| compound | symmetry | functional | remark | result | expt. |
|---|---|---|---|---|---|
| C9H6EuN3O7 | P-1 | r²SCAN+rVV10 | - | rate of change of the band gap with pressure 26.7 meV/GPa; theoretical band gap volume deformation potential -0.56 eV; theoretical dE_g^dir/d ln V -0.73 eV; slope of ln(magnetic moment) vs. ln(volume) 0.09; bulk modulus under hydrostatic loading 20.8 GPa | - |
| AcRhTeO6 | P312, no. 149 | r²SCAN | - | rate of change of the band gap with pressure 25.3 meV/GPa; theoretical band gap volume deformation potential -3.53 eV; theoretical dE_g^dir/d ln V -1.95 eV; bulk modulus under hydrostatic loading 140 GPa | - |
| Pt2SnO6 | C2/m, no. 12 | r²SCAN+rVV10 | - | rate of change of the band gap with pressure 8.0 meV/GPa; theoretical band gap volume deformation potential -0.46 eV; theoretical dE_g^dir/d ln V 0.73 eV; bulk modulus under hydrostatic loading 57.0 GPa | - |
| potassium aurate(III) (KAuO2) | Cmcm, no. 63 | r²SCAN | - | rate of change of the band gap with pressure -7.9 meV/GPa; theoretical band gap volume deformation potential 0.16 eV; theoretical dE_g^dir/d ln V 0.09 eV; bulk modulus under hydrostatic loading 19.7 GPa | - |
| Mg2RuH6 | Fm-3m, no. 225 | r²SCAN | - | rate of change of the band gap with pressure 15.2 meV/GPa; theoretical band gap volume deformation potential -1.23 eV; theoretical dE_g^dir/d ln V -1.23 eV; bulk modulus under hydrostatic loading 81.4 GPa | - |
| SrGa2Se4 | Cccm | r²SCAN+rVV10 | - | rate of change of the band gap with pressure -24.3 meV/GPa; theoretical band gap volume deformation potential 0.85 eV; theoretical dE_g^dir/d ln V 0.39 eV; bulk modulus under hydrostatic loading 35.1 GPa | - |
| SrLaAgSe2S | Cmcm, no. 63 | r²SCAN+rVV10 | - | rate of change of the band gap with pressure -33.5 meV/GPa; theoretical band gap volume deformation potential 1.72 eV; theoretical dE_g^dir/d ln V 0.98 eV; bulk modulus under hydrostatic loading 51.3 GPa | - |
| CaCo4O8 | C2/m, no. 12 | r²SCAN+U | - | rate of change of the band gap with pressure -3.4 meV/GPa; theoretical band gap volume deformation potential 0.66 eV; theoretical dE_g^dir/d ln V 0.62 eV; slope of ln(magnetic moment) vs. ln(volume) 1.47; bulk modulus under hydrostatic loading 196 GPa | - |
| TbOF | R-3m, no. 166 | r²SCAN | 4f levels left out | rate of change of the band gap with pressure 11.1 meV/GPa; theoretical band gap volume deformation potential -1.67 eV; theoretical dE_g^dir/d ln V -1.67 eV; bulk modulus under hydrostatic loading 151 GPa | - |
| Ba3Bi2(PO4)4 | C2/c | r²SCAN | - | rate of change of the band gap with pressure 54.7 meV/GPa; theoretical band gap volume deformation potential -3.02 eV; theoretical dE_g^dir/d ln V -2.85 eV; bulk modulus under hydrostatic loading 55.2 GPa | - |
| Bi2ZnS4 | Fd-3m, no. 227 | r²SCAN+rVV10 | - | rate of change of the band gap with pressure -3.4 meV/GPa; theoretical band gap volume deformation potential 0.24 eV; theoretical dE_g^dir/d ln V -1.66 eV; bulk modulus under hydrostatic loading 70.0 GPa | - |
| BaP2TeO8 | C2/m, no. 12 | r²SCAN | - | rate of change of the band gap with pressure -8.3 meV/GPa; theoretical band gap volume deformation potential 0.39 eV; theoretical dE_g^dir/d ln V 0.11 eV; bulk modulus under hydrostatic loading 47.2 GPa | - |
| Sr2SiO3Cl2 | I4/m | r²SCAN | - | rate of change of the band gap with pressure 49.9 meV/GPa; theoretical band gap volume deformation potential -3.08 eV; theoretical dE_g^dir/d ln V -3.09 eV; bulk modulus under hydrostatic loading 61.8 GPa | - |
| lead-tin yellow type I (Pb2SnO4) | P42/mbc, no. 135 | r²SCAN | - | rate of change of the band gap with pressure 21.9 meV/GPa; theoretical band gap volume deformation potential -1.25 eV; theoretical dE_g^dir/d ln V -1.54 eV; bulk modulus under hydrostatic loading 57.2 GPa | Pb2SnO4 (orthorhombic ambient phase, Pbam): bulk modulus = 36 GPa (high-pressure powder X-ray diffraction) |
| BaFeP2O7 | P21/c, no. 14 | r²SCAN+U | - | rate of change of the band gap with pressure -7.8 meV/GPa; theoretical band gap volume deformation potential 0.49 eV; theoretical dE_g^dir/d ln V 0.58 eV; slope of ln(magnetic moment) vs. ln(volume) 0.00; bulk modulus under hydrostatic loading 63.1 GPa | - |
| Na(H2SO4)3(HSO4) | P1, no. 1 | r²SCAN+rVV10 | - | rate of change of the band gap with pressure 155 meV/GPa; theoretical band gap volume deformation potential -3.02 eV; theoretical dE_g^dir/d ln V -3.08 eV; bulk modulus under hydrostatic loading 19.5 GPa | - |
| Ba2IrO4 | P4/mmm, no. 123 | r²SCAN | - | rate of change of the band gap with pressure -21.7 meV/GPa; theoretical band gap volume deformation potential 1.36 eV; theoretical dE_g^dir/d ln V 1.22 eV; slope of ln(magnetic moment) vs. ln(volume) 0.09; bulk modulus under hydrostatic loading 62.8 GPa | - |
| ordered Cd0.2Zn0.8Se | R3m, no. 160 | r²SCAN | - | rate of change of the band gap with pressure 45.2 meV/GPa; theoretical band gap volume deformation potential -2.77 eV; theoretical dE_g^dir/d ln V -2.77 eV; bulk modulus under hydrostatic loading 61.4 GPa | - |
| Ba2NiRhO6 | Fm-3m | r²SCAN+U | - | rate of change of the band gap with pressure 12.0 meV/GPa; theoretical band gap volume deformation potential -1.67 eV; theoretical dE_g^dir/d ln V -2.18 eV; slope of ln(magnetic moment) vs. ln(volume) 0.10; bulk modulus under hydrostatic loading 139 GPa | - |
| Ca3Al2As4 | C2/c | r²SCAN | - | rate of change of the band gap with pressure -44.1 meV/GPa; theoretical band gap volume deformation potential 2.37 eV; theoretical dE_g^dir/d ln V 2.37 eV; bulk modulus under hydrostatic loading 53.7 GPa | - |
| Sr2AgMoO6 | P21/c | r²SCAN | - | rate of change of the band gap with pressure -5.3 meV/GPa; theoretical band gap volume deformation potential 0.62 eV; theoretical dE_g^dir/d ln V 0.07 eV; slope of ln(magnetic moment) vs. ln(volume) 0.28; bulk modulus under hydrostatic loading 118 GPa | - |
| Te3SeO8 | P-1, no. 2 | r²SCAN+rVV10 | - | rate of change of the band gap with pressure 35.8 meV/GPa; theoretical band gap volume deformation potential -1.54 eV; theoretical dE_g^dir/d ln V -1.52 eV; bulk modulus under hydrostatic loading 43.0 GPa | - |
| In2Sn2Te5 | C2/m, no. 12 | r²SCAN+rVV10 | - | rate of change of the band gap with pressure -320 meV/GPa; theoretical band gap volume deformation potential 6.37 eV; theoretical dE_g^dir/d ln V 4.46 eV; bulk modulus under hydrostatic loading 19.9 GPa | - |
| sodium yttrium sulfide (NaYS2) | R-3m, no. 166 | r²SCAN | - | rate of change of the band gap with pressure -42.0 meV/GPa; theoretical band gap volume deformation potential 2.01 eV; theoretical dE_g^dir/d ln V 1.29 eV; bulk modulus under hydrostatic loading 47.8 GPa | - |